Co5Ni intermetallic (#189) by DFT (r2SCAN) → calculated E_gap 0.00 eV
Ga2BPAs2 (Imm2), +1% biaxial strain in the (001) plane by hybrid DFT (HSE06) → calculated E_gap 1.04 eV
Mg5Hf3 (P4/mmm), (110) surface, 4.4 Å film by hybrid DFT (HSE06) → calculated E_gap 0.00 eV
NiZnSn intermetallic (#216) by hybrid DFT (HSE06) → calculated E_gap 0.00 eV
Ga4Al4Te3SeS4 (#156), -3% uniaxial strain parallel to [11-20] by PBEsol0 → calculated E_gap 1.96 eV
Hg3Te2Br2 (#199) by DD-r2SCANH with spin-orbit coupling → calculated E_gap 2.72 eV; vs observed: band gap 2.5 eV
Ni5Ga2SiB2 (#127) by DFT (r2SCAN) → calculated E_gap 0.00 eV
Pd2AuCu intermetallic (#123) by hybrid DFT (HSE06) → calculated E_gap 0.00 eV